- TiTaNbC3 (I4mm): PET-OMAD-S (machine-learned potential) lowest optical phonon at the zone centre (negative if imaginary) 146.1 cm⁻¹, mean linear thermal expansion coefficient at 300 K 5.534 10⁻⁶/K, mean Grüneisen parameter at 300 K 1.627, heat capacity at constant pressure at 300 K 109.26 J/(mol K), entropy at 298.15 K 106.62 J/(mol K)
- ordered In0.5Ga0.5N (P3m1): PBEsol lowest optical phonon at the zone centre (negative if imaginary) 105.8 cm⁻¹, mean linear thermal expansion coefficient at 300 K 4.248 10⁻⁶/K, thermal expansion coefficient across the c axis at 300 K 4.985 10⁻⁶/K, thermal expansion coefficient along the c axis at 300 K 2.773 10⁻⁶/K, mean Grüneisen parameter at 300 K 0.835, heat capacity at constant pressure at 300 K 37.90 J/(mol K)
- ordered ZnS0.5Te0.5 (R3m): PBEsol lowest optical phonon at the zone centre (negative if imaginary) 45.99 cm⁻¹, mean linear thermal expansion coefficient at 300 K 8.667 10⁻⁶/K, thermal expansion coefficient across the c axis at 300 K 10.26 10⁻⁶/K, thermal expansion coefficient along the c axis at 300 K 5.473 10⁻⁶/K, mean Grüneisen parameter at 300 K 0.940, heat capacity at constant pressure at 300 K 47.26 J/(mol K)
- HgZn2Se2Te (P3m1): PBEsol lowest optical phonon at the zone centre (negative if imaginary) 26.15 cm⁻¹, mean linear thermal expansion coefficient at 300 K 6.084 10⁻⁶/K, mean Grüneisen parameter at 300 K 0.652, heat capacity at constant pressure at 300 K 144.60 J/(mol K), entropy at 298.15 K 255.42 J/(mol K)
- CaAgTeF (P4/nmm): PET-OMAD-S (machine-learned potential) lowest optical phonon at the zone centre (negative if imaginary) 54.04 cm⁻¹, mean linear thermal expansion coefficient at 300 K 24.34 10⁻⁶/K, mean Grüneisen parameter at 300 K 2.124, heat capacity at constant pressure at 300 K 99.64 J/(mol K), entropy at 298.15 K 156.84 J/(mol K)
- Cd2MgS3 (P3m1): PET-OMAD-S (machine-learned potential) lowest optical phonon at the zone centre (negative if imaginary) 37.49 cm⁻¹, mean linear thermal expansion coefficient at 300 K 4.102 10⁻⁶/K, mean Grüneisen parameter at 300 K 0.454, heat capacity at constant pressure at 300 K 137.10 J/(mol K), entropy at 298.15 K 199.92 J/(mol K)
- hcp Ag (P63/mmc): PET-OMAD-S (machine-learned potential) lowest optical phonon at the zone centre (negative if imaginary) 75.74 cm⁻¹, mean linear thermal expansion coefficient at 300 K 12.46 10⁻⁶/K, thermal expansion coefficient across the c axis at 300 K 42.13 10⁻⁶/K, thermal expansion coefficient along the c axis at 300 K -46.87 10⁻⁶/K, mean Grüneisen parameter at 300 K 1.771, heat capacity at constant pressure at 300 K 24.77 J/(mol K); vs measured: Ag (Fm-3m): linear thermal expansion coefficient = 19 10⁻⁶/K (298 K), linear thermal expansion coefficient = 19.7 10⁻⁶/K, heat capacity = 24.8 J/(mol K) (300 K); Ag (close-packed, Fm-3m): Grüneisen parameter = 2.4; Ag (fcc (A1), Fm-3m): linear thermal expansion coefficient = 19.7 10⁻⁶/K (273 to 373 K)
- Cd2HgS3 (Imm2): PET-OMAD-S (machine-learned potential) lowest optical phonon at the zone centre (negative if imaginary) 32.67 cm⁻¹, mean linear thermal expansion coefficient at 300 K 3.835 10⁻⁶/K, mean Grüneisen parameter at 300 K 0.443, heat capacity at constant pressure at 300 K 139.92 J/(mol K), entropy at 298.15 K 234.18 J/(mol K)
- In2GaAs3 (I-4m2): PBEsol lowest optical phonon at the zone centre (negative if imaginary) 49.65 cm⁻¹, mean linear thermal expansion coefficient at 300 K 5.594 10⁻⁶/K, mean Grüneisen parameter at 300 K 0.666, heat capacity at constant pressure at 300 K 142.38 J/(mol K), entropy at 298.15 K 224.10 J/(mol K)
- ordered Sc0.5In0.5N (P3m1): PET-OMAD-S (machine-learned potential) lowest optical phonon at the zone centre (negative if imaginary) 115.3 cm⁻¹, mean linear thermal expansion coefficient at 300 K 2.873 10⁻⁶/K, mean Grüneisen parameter at 300 K 0.554, heat capacity at constant pressure at 300 K 38.40 J/(mol K), entropy at 298.15 K 40.46 J/(mol K)
- Cu3Au-type ZrIr3: PET-OMAD-S (machine-learned potential) lowest optical phonon at the zone centre (negative if imaginary) 137.8 cm⁻¹, mean linear thermal expansion coefficient at 300 K 7.088 10⁻⁶/K, mean Grüneisen parameter at 300 K 2.143, heat capacity at constant pressure at 300 K 96.64 J/(mol K), entropy at 298.15 K 139.60 J/(mol K)
- In4P3Bi (I-42m): PET-OMAD-S (machine-learned potential) lowest optical phonon at the zone centre (negative if imaginary) 45.00 cm⁻¹, mean linear thermal expansion coefficient at 300 K 4.408 10⁻⁶/K, mean Grüneisen parameter at 300 K 0.509, heat capacity at constant pressure at 300 K 186.00 J/(mol K), entropy at 298.15 K 297.60 J/(mol K)
- ordered Cd0.5Hg0.5S (P-4m2): PET-OMAD-S (machine-learned potential) lowest optical phonon at the zone centre (negative if imaginary) 33.42 cm⁻¹, mean linear thermal expansion coefficient at 300 K 2.944 10⁻⁶/K, mean Grüneisen parameter at 300 K 0.338, heat capacity at constant pressure at 300 K 46.74 J/(mol K), entropy at 298.15 K 81.02 J/(mol K)
- tetragonal PdO (P42/mmc): PET-OMAD-S (machine-learned potential) lowest optical phonon at the zone centre (negative if imaginary) 157.3 cm⁻¹, mean linear thermal expansion coefficient at 300 K 5.683 10⁻⁶/K, thermal expansion coefficient across the c axis at 300 K 5.342 10⁻⁶/K, thermal expansion coefficient along the c axis at 300 K 6.365 10⁻⁶/K, mean Grüneisen parameter at 300 K 1.014, heat capacity at constant pressure at 300 K 38.92 J/(mol K); vs measured: linear thermal expansion coefficient = 6.7 10⁻⁶/K (tetragonal, along a, 293 to 1023 K), linear thermal expansion coefficient = 7.7 10⁻⁶/K (tetragonal, along c, 293 to 1023 K), heat capacity = 31.4 J/(mol K) (298 K)
- WRuSi (F-43m): PET-OMAD-S (machine-learned potential) lowest optical phonon at the zone centre (negative if imaginary) 207.5 cm⁻¹, mean linear thermal expansion coefficient at 300 K 6.854 10⁻⁶/K, mean Grüneisen parameter at 300 K 2.059, heat capacity at constant pressure at 300 K 68.58 J/(mol K), entropy at 298.15 K 82.80 J/(mol K)
- ordered Ga0.25Al0.75Sb (P-4m2): PET-OMAD-S (machine-learned potential) lowest optical phonon at the zone centre (negative if imaginary) 53.56 cm⁻¹, mean linear thermal expansion coefficient at 300 K 3.518 10⁻⁶/K, mean Grüneisen parameter at 300 K 0.383, heat capacity at constant pressure at 300 K 46.10 J/(mol K), entropy at 298.15 K 68.80 J/(mol K)
- Li2CuAs (P63/mmc): PBEsol lowest optical phonon at the zone centre (negative if imaginary) 59.92 cm⁻¹, mean linear thermal expansion coefficient at 300 K 16.96 10⁻⁶/K, mean Grüneisen parameter at 300 K 1.082, heat capacity at constant pressure at 300 K 90.12 J/(mol K), entropy at 298.15 K 110.40 J/(mol K)
- CaPt5 (P6/mmm): PET-OMAD-S (machine-learned potential) lowest optical phonon at the zone centre (negative if imaginary) 61.76 cm⁻¹, mean linear thermal expansion coefficient at 300 K 7.789 10⁻⁶/K, thermal expansion coefficient across the c axis at 300 K 9.901 10⁻⁶/K, thermal expansion coefficient along the c axis at 300 K 3.566 10⁻⁶/K, mean Grüneisen parameter at 300 K 1.907, heat capacity at constant pressure at 300 K 146.28 J/(mol K)
- alpha-silver gallium oxide (AgGaO2): PBEsol lowest optical phonon at the zone centre (negative if imaginary) 84.08 cm⁻¹, mean linear thermal expansion coefficient at 300 K 8.624 10⁻⁶/K, thermal expansion coefficient across the c axis at 300 K 10.71 10⁻⁶/K, thermal expansion coefficient along the c axis at 300 K 4.446 10⁻⁶/K, mean Grüneisen parameter at 300 K 1.410, heat capacity at constant pressure at 300 K 80.68 J/(mol K)
- AgAl (R-3m): PBEsol lowest optical phonon at the zone centre (negative if imaginary) 66.78 cm⁻¹, mean linear thermal expansion coefficient at 300 K 17.66 10⁻⁶/K, mean Grüneisen parameter at 300 K 2.264, heat capacity at constant pressure at 300 K 49.20 J/(mol K), entropy at 298.15 K 68.80 J/(mol K)
- α-sodium cobalt oxide (NaCoO2): PBEsol lowest optical phonon at the zone centre (negative if imaginary) 198.2 cm⁻¹, mean linear thermal expansion coefficient at 300 K 10.01 10⁻⁶/K, thermal expansion coefficient across the c axis at 300 K 6.852 10⁻⁶/K, thermal expansion coefficient along the c axis at 300 K 16.33 10⁻⁶/K, mean Grüneisen parameter at 300 K 1.364, heat capacity at constant pressure at 300 K 75.28 J/(mol K); vs measured: linear thermal expansion coefficient = 9.8 10⁻⁶/K (O3-type layered, powder, in the basal plane, 300 K, temperature-dependent synchrotron XRD), linear thermal expansion coefficient = 17.1 10⁻⁶/K (O3-type layered, powder, along c, 300 K, temperature-dependent synchrotron XRD)
- CuAu-ordered GaInSb2 (P-4m2): PBEsol lowest optical phonon at the zone centre (negative if imaginary) 41.76 cm⁻¹, mean linear thermal expansion coefficient at 300 K 5.866 10⁻⁶/K, mean Grüneisen parameter at 300 K 0.646, heat capacity at constant pressure at 300 K 96.40 J/(mol K), entropy at 298.15 K 167.56 J/(mol K)
- perovskite cesium cadmium fluoride (CsCdF3): PBEsol lowest optical phonon at the zone centre (negative if imaginary) 77.25 cm⁻¹, mean linear thermal expansion coefficient at 300 K 13.62 10⁻⁶/K, mean Grüneisen parameter at 300 K 1.200, heat capacity at constant pressure at 300 K 117.70 J/(mol K), entropy at 298.15 K 183.00 J/(mol K)
- Ga4SbAs3 (P-43m): PET-OMAD-S (machine-learned potential) lowest optical phonon at the zone centre (negative if imaginary) 68.75 cm⁻¹, mean linear thermal expansion coefficient at 300 K 6.665 10⁻⁶/K, mean Grüneisen parameter at 300 K 0.740, heat capacity at constant pressure at 300 K 188.56 J/(mol K), entropy at 298.15 K 278.32 J/(mol K)
- Ga3P2N (P3m1): PET-OMAD-S (machine-learned potential) lowest optical phonon at the zone centre (negative if imaginary) 67.15 cm⁻¹, mean linear thermal expansion coefficient at 300 K 6.823 10⁻⁶/K, thermal expansion coefficient across the c axis at 300 K 8.746 10⁻⁶/K, thermal expansion coefficient along the c axis at 300 K 2.976 10⁻⁶/K, mean Grüneisen parameter at 300 K 0.950, heat capacity at constant pressure at 300 K 127.80 J/(mol K)
- MgGeS3 (R-3): PBEsol lowest optical phonon at the zone centre (negative if imaginary) 100.6 cm⁻¹, mean linear thermal expansion coefficient at 300 K 10.95 10⁻⁶/K, mean Grüneisen parameter at 300 K 1.271, heat capacity at constant pressure at 300 K 113.40 J/(mol K), entropy at 298.15 K 132.45 J/(mol K)
- hcp ruthenium metal (Ru) (P63/mmc): PBEsol lowest optical phonon at the zone centre (negative if imaginary) 196.2 cm⁻¹, mean linear thermal expansion coefficient at 300 K 5.826 10⁻⁶/K, thermal expansion coefficient across the c axis at 300 K 5.247 10⁻⁶/K, thermal expansion coefficient along the c axis at 300 K 6.983 10⁻⁶/K, mean Grüneisen parameter at 300 K 2.089, heat capacity at constant pressure at 300 K 23.78 J/(mol K); vs measured: linear thermal expansion coefficient = 6.4 10⁻⁶/K (298 K), linear thermal expansion coefficient = 6.7 10⁻⁶/K (hcp, in the basal plane, 300 K), linear thermal expansion coefficient = 8.8 10⁻⁶/K (hexagonal, along c, 323 K), heat capacity = 24.1 J/(mol K) (293 K)
- Hf2TiC3 (Immm): PBEsol lowest optical phonon at the zone centre (negative if imaginary) 161.3 cm⁻¹, mean linear thermal expansion coefficient at 300 K 5.659 10⁻⁶/K, mean Grüneisen parameter at 300 K 1.617, heat capacity at constant pressure at 300 K 112.02 J/(mol K), entropy at 298.15 K 106.86 J/(mol K)
- YZn5 (P6/mmm): PET-OMAD-S (machine-learned potential) lowest optical phonon at the zone centre (negative if imaginary) 78.86 cm⁻¹, mean linear thermal expansion coefficient at 300 K 18.29 10⁻⁶/K, thermal expansion coefficient across the c axis at 300 K 22.21 10⁻⁶/K, thermal expansion coefficient along the c axis at 300 K 10.44 10⁻⁶/K, mean Grüneisen parameter at 300 K 1.973, heat capacity at constant pressure at 300 K 148.02 J/(mol K)
- ordered Ta0.5Nb0.5C (R-3m): PBEsol lowest optical phonon at the zone centre (negative if imaginary) 107.4 cm⁻¹, mean linear thermal expansion coefficient at 300 K 5.346 10⁻⁶/K, thermal expansion coefficient across the c axis at 300 K 5.423 10⁻⁶/K, thermal expansion coefficient along the c axis at 300 K 5.190 10⁻⁶/K, mean Grüneisen parameter at 300 K 1.900, heat capacity at constant pressure at 300 K 37.46 J/(mol K)
- ZrPtSi (Pnma): PET-OMAD-S (machine-learned potential) lowest optical phonon at the zone centre (negative if imaginary) 83.08 cm⁻¹, mean linear thermal expansion coefficient at 300 K 8.615 10⁻⁶/K, mean Grüneisen parameter at 300 K 1.966, heat capacity at constant pressure at 300 K 68.94 J/(mol K), entropy at 298.15 K 89.46 J/(mol K)
- KAuTe (P63/mmc): PBEsol lowest optical phonon at the zone centre (negative if imaginary) 28.94 cm⁻¹, mean linear thermal expansion coefficient at 300 K 26.51 10⁻⁶/K, thermal expansion coefficient across the c axis at 300 K 9.068 10⁻⁶/K, thermal expansion coefficient along the c axis at 300 K 61.38 10⁻⁶/K, mean Grüneisen parameter at 300 K 1.424, heat capacity at constant pressure at 300 K 75.96 J/(mol K)